According to hybrid DFT (HSE06), Rb2LiLuCl6 (space group Fm-3m) has a theoretical least direct gap of 6.74 eV and a theoretical band gap with spin-orbit coupling of 6.66 eV. At the B3LYP level, orthorhombic aluminum tungstate shows a theoretical least direct gap of 6.40 eV. At the r2SCAN+rVV10 level, RbPaI6 (space group C2/m) shows a theoretical least direct gap of 1.38 eV and a theoretical band gap with spin-orbit coupling of 1.21 eV. At the PBE0 level, thortveitite-type scandium disilicate shows a theoretical least direct gap of 7.35 eV, a density of 3.39 g/cm³ and an energy above competing phases of -27 meV/atom. As measured, Sc2Si2O7 (C2/m) has a density of 3.3 g/cm³ (thortveitite). According to hybrid DFT (HSE06), Cs3Ta2AsS11 (space group P21/c) has a theoretical least direct gap of 2.77 eV, a theoretical band gap with spin-orbit coupling of 2.75 eV and a theoretical least direct gap with spin-orbit coupling of 2.76 eV. At the r2SCAN+U level, FeSO4·2H2O (space group Pccn) shows a theoretical least direct gap of 3.57 eV. According to DFT (r2SCAN), CdZn2(PO4)2 (space group P-1) has a theoretical least direct gap of 3.76 eV. According to r2SCAN+U+rVV10, Cs3Mo2Br9 (space group P63/mmc) has a theoretical least direct gap of 3.06 eV and a theoretical band gap with spin-orbit coupling of 3.00 eV. At the hybrid DFT (HSE06) level, Ga3AlN4 (space group Cmc21) shows a theoretical least direct gap of 3.80 eV. In experiments on Ga3AlN4 (alloy, P63mc), the band gap is 3.95 eV (film, 106 nm, 300 K, spectroscopic ellipsometry). According to hybrid DFT (HSE06), Cs2Hg3Sn2 (space group I213) has a theoretical least direct gap of 0.34 eV and a theoretical band gap with spin-orbit coupling of 0.44 eV. At the B3LYP level, skutterudite iridium triarsenide shows a theoretical least direct gap of 0.80 eV. According to hybrid DFT (HSE06), KSr(NH2)3 (space group P21/c) has a theoretical least direct gap of 3.62 eV and a theoretical band gap with spin-orbit coupling of 3.55 eV. According to hybrid DFT (HSE06), NaIF4 (space group I4/mcm) has a theoretical least direct gap of 4.30 eV, a theoretical band gap with spin-orbit coupling of 4.17 eV and a theoretical least direct gap with spin-orbit coupling of 4.17 eV. According to hybrid DFT (HSE06), CaYbFeN2 (space group C2/m) has a theoretical least direct gap of 0.76 eV. According to hybrid DFT (HSE06), Ge2ON2 (space group Cmc21) has a theoretical least direct gap of 4.12 eV and a theoretical band gap with spin-orbit coupling of 4.12 eV. At the hybrid DFT (HSE06) level, Cs2NaGdAt6 (space group Fm-3m) shows a theoretical least direct gap of 3.46 eV and a theoretical band gap with spin-orbit coupling of 2.82 eV.